DFT results

With r²SCAN, we obtain for BaSrY4O8 (space group Pmc21) a refractive indices for light polarised (along a) of 2.002, a refractive indices for light polarised (along b) of 1.979 and a refractive indices for light polarised (along c) of 1.964.
Calculations on Ba2Cu2SeSF2 (space group P4mm) with r²SCAN yield a refractive indices for light polarised (across c) of 2.406 and a refractive indices for light polarised (along c) of 2.042.
With r²SCAN, we obtain for BaSrTi2N4 (space group P4mm) a refractive indices for light polarised (across c) of 2.803 and a refractive indices for light polarised (along c) of 2.587.
With r²SCAN, we obtain for BaSrSeS (space group No. 160) a refractive indices for light polarised (across c) of 2.144 and a refractive indices for light polarised (along c) of 2.145.
With r²SCAN and r²SCAN+rVV10, we obtain for HoAgTe2 (space group No. 113) a refractive indices for light polarised (across c) of 3.193 and a refractive indices for light polarised (along c) of 3.059.
With r²SCAN, we obtain for Al2Se3 (space group No. 9) a refractive indices for light polarised (at θ = 59° from z and φ = 0° from x) of 2.334, a refractive indices for light polarised (along b) of 2.335 and a refractive indices for light polarised (at θ = 31° from z and φ = 180° from x) of 2.367.
Calculations on Zn2MoO4(SeO3) (space group No. 4) with r²SCAN yield a refractive indices for light polarised (along b) of 1.871, a refractive indices for light polarised (at θ = 50° from z and φ = 180° from x) of 1.890 and a refractive indices for light polarised (at θ = 40° from z and φ = 0° from x) of 1.904.
With r²SCAN, we obtain for C12H22CaO14 (space group No. 5) a refractive indices for light polarised (at θ = 55° from z and φ = 0° from x) of 1.540, a refractive indices for light polarised (along b) of 1.597 and a refractive indices for light polarised (at θ = 35° from z and φ = 180° from x) of 1.618.
With r²SCAN, we obtain for chalcopyrite ZnSiAs2 (space group I-42d) a refractive indices for light polarised (across c) of 3.309 and a refractive indices for light polarised (along c) of 3.339. In the lab, it shows a refractive index of 3.181 (at 10000 nm, in the basal plane, 298 K) and a refractive index of 3.1996 (at 11000 nm, along c, prism).
With r²SCAN, we obtain for LaInOSe2 (space group No. 39) a refractive indices for light polarised (along a) of 2.695, a refractive indices for light polarised (along b) of 2.744 and a refractive indices for light polarised (along c) of 2.672.
With r²SCAN, we obtain for In2Te2S (space group No. 44) a refractive indices for light polarised (along a) of 2.821, a refractive indices for light polarised (along b) of 2.880 and a refractive indices for light polarised (along c) of 2.665.
Calculations on In7S10 (space group R32) with r²SCAN and r²SCAN+rVV10 yield a refractive indices for light polarised (across c) of 2.297 and a refractive indices for light polarised (along c) of 2.392.
Calculations on C4H14Cl2NO8Sm (space group P21) with r²SCAN and r²SCAN+rVV10 yield a refractive indices for light polarised (along b) of 1.571, a refractive indices for light polarised (at θ = 76° from z and φ = 0° from x) of 1.594 and a refractive indices for light polarised (at θ = 14° from z and φ = 180° from x) of 1.623.
Calculations on MgInAlO4 (space group No. 91) with r²SCAN yield a refractive indices for light polarised (across c) of 1.877 and a refractive indices for light polarised (along c) of 1.875.
With r²SCAN, we obtain for NaAlP2S6 (space group No. 43) a refractive indices for light polarised (along a) of 1.913, a refractive indices for light polarised (along b) of 2.034 and a refractive indices for light polarised (along c) of 2.222.
With r²SCAN and r²SCAN+rVV10, we obtain for Ag2CdSiTe2Se2 (space group No. 5) a refractive indices for light polarised (at θ = 53° from z and φ = 180° from x) of 2.813, a refractive indices for light polarised (along b) of 2.864 and a refractive indices for light polarised (at θ = 37° from z and φ = 0° from x) of 2.934.
Calculations on YScGe2O7 (space group C2) with r²SCAN yield a refractive indices for light polarised (at θ = 15° from z and φ = 180° from x) of 1.839, a refractive indices for light polarised (along b) of 1.862 and a refractive indices for light polarised (at θ = 75° from z and φ = 0° from x) of 1.885.